DFT results

According to r²SCAN, K2Ca(SO4)2·H2O (P21/m) has an average volume per atom of 13.1 A^3/atom. In experiments on K2Ca(SO4)2·H2O (P21/m), the volume is 13.24 Å³/atom (diffraction).
At the HSE06 level, the point defect V<sub>Ag</sub> in ordered AgInSe<sub>1.5</sub>S<sub>0.5</sub> (C2) shows a (−1/0) level relative to the valence band maximum of 0.04 eV and a (−1/0) level's depth below the conduction band minimum of 1.12 eV.
At the GW (G0W0@r2SCAN) level, ordered YAl<sub>0.5</sub>In<sub>0.5</sub>I<sub>4</sub> (P-1) shows a calculated VBM–CBM gap of 2.13 eV.
At the r²SCAN level, Na<sub>3</sub>BS<sub>3</sub> (C2/c) shows a formation energy of -1.13 eV atom⁻¹.
At the r²SCAN level, NbRu3Si2 (P4/mmm) shows an average volume per atom of 13.4 A^3/atom.
At the r²SCAN level, hexagonal CaAl<sub>2</sub>O<sub>4</sub> shows an electronic dielectric constant of 2.77, a lattice contribution to the static dielectric constant of 6.18, a real part of the refractive index of 1.67, an optical anisotropy Δn of 0.015, a R (below E<sub>g</sub>) of 0.062 and an electronic polarizability of 7.93 Å³ per formula unit. Measurements on CaAl2O4 (P21/c) find a refractive index of 1.643 (at 589 nm, single value) and a size of the birefringence of 0.02 (single crystal, at 589 nm).
At the RPBE level, a LiNiAu<sub>6</sub>(101) slab (Pmmm) shows a RPBE adsorption energy of H of 0.05 eV.
According to r2SCAN with spin–orbit coupling, conduction electrons in CN (Pnnm) has a S (900 K, doping 1e+18 cm⁻³) of -744 uV/K, a S (900 K, doping 1e+19 cm⁻³) of -546 uV/K, a S (900 K, doping 1e+20 cm⁻³) of -348 uV/K and a S (900 K, doping 1e+21 cm⁻³) of -160 uV/K.
At the r²SCAN level, a CaSeO<sub>4</sub>(010) slab (Cmce) (outermost layer O, subsurface CaSeO<sub>2</sub>, from the bulk band edges) shows a surface EA of 3.72 eV.
At the r2SCAN with spin–orbit coupling level, conduction electrons in double perovskite Sr<sub>2</sub>InNbO<sub>6</sub> (P2<sub>1</sub>/c) shows a S (900 K, doping 1e+18 cm⁻³) of -844 uV/K, a S (900 K, doping 1e+19 cm⁻³) of -646 uV/K, a S (900 K, doping 1e+20 cm⁻³) of -448 uV/K and a S (900 K, doping 1e+21 cm⁻³) of -256 uV/K.
At the r2SCAN+rVV10 level, PtGeSeS<sub>2</sub> (C2/m) shows a square root of the a-axis mean-square displacement of Se at 298 K of 0.136 angstrom, a b-axis RMS displacement of Se at 298 K of 0.085 angstrom, a root-mean-square displacement of selenium along the c axis at 298 K of 0.095 angstrom, a square root of the a-axis mean-square displacement of S at 298 K of 0.150 angstrom, a b-axis RMS displacement of S at 298 K of 0.086 angstrom and a root-mean-square displacement of sulfur along the c axis at 298 K of 0.106 angstrom.
According to r²SCAN, La<sub>2</sub>MgAg<sub>3</sub> (P-3m1) has an elastic tensor component C<sub>11</sub> of 66.2 GPa, an elastic tensor component C<sub>12</sub> of 58.7 GPa, an elastic tensor component C<sub>13</sub> of 39.9 GPa, an elastic tensor component C<sub>33</sub> of 86.5 GPa, an elastic tensor component C<sub>44</sub> of 11.1 GPa and an elastic tensor component C<sub>14</sub> of -6.0 GPa.
At the r²SCAN level, Y<sub>3</sub>IrGa<sub>3</sub> (C2/m) shows an imaginary dielectric function ε<sub>2</sub> (interband only) at 0.5 eV of 45, an imaginary dielectric function ε<sub>2</sub> (interband only) at 0.75 eV of 40, an imaginary dielectric function ε<sub>2</sub> (interband only) at 1 eV of 29, an imaginary dielectric function ε<sub>2</sub> (interband only) at 1.25 eV of 25, an imaginary dielectric function ε<sub>2</sub> (interband only) at 1.5 eV of 22 and an imaginary dielectric function ε<sub>2</sub> (interband only) at 2 eV of 14.
According to r²SCAN, BaCuInS3 (Cmcm) has a calculated VBM–CBM gap of 0.69 eV.
At the r2SCAN+U level, Nd<sub>2</sub>NiMnO<sub>6</sub> double perovskite shows a Mn NQCC (absolute value) of 3.43 MHz and a maximum manganese nuclear quadrupole resonance (NQR) frequency of 0.959 MHz.
According to r2SCAN+rVV10 and r2SCAN, 4H-PbI<sub>2</sub> has a wavenumber ν̃ of the most intense IR line of 60 cm⁻¹, an intensity of the strongest IR band of 277 km/mol, an infrared intensity sum of 310 km/mol and a highest polar longitudinal optical phonon frequency of 125 cm⁻¹.